crystal & symmetry & system & theory & volume [Å3/atom] & expt. \\
\hline
ordered Ta0.75Nb0.25C & No. 123 & - & PET-OMAD-S (machine-learned potential) & 11 & - \\
L12 ScPt3 & Pm-3m & - & optB88-vdW & 16 & volume 15.45 Å³/atom (diffraction) \\
half-Heusler SnNiTi & - & - & PBEsol & 17 & volume 17.44 Å³/atom (diffraction) \\
CoO2H & No. 166 & - & r2SCAN+U & 8 & CoO2H (P63/mmc): volume 7.77 Å³/atom (diffraction) \\
PdMgBiRbO6 & No. 149 & - & r2SCAN+rVV10 & 17 & - \\
TlPd2Y & No. 225 & - & r2SCAN & 20 & - \\
Tl4SnSBr4 & Pm & - & r2SCAN+rVV10 & 30 & - \\
GeTaS4 & No. 156 & - & r2SCAN+rVV10 & 20 & - \\
double perovskite ScBa2SbO6 & - & - & r2SCAN & 14 & - \\
Fe2O3H3Cl & No. 148 & - & r2SCAN & 11 & Fe2O3H3Cl (Pnma): volume 11.50 Å³/atom (293 K, diffraction) \\
V8O9 & No. 2 & - & r2SCAN+U & 10 & - \\
NiMn2Si6 & No. 65 & NM calculation & r2SCAN & 13 & - \\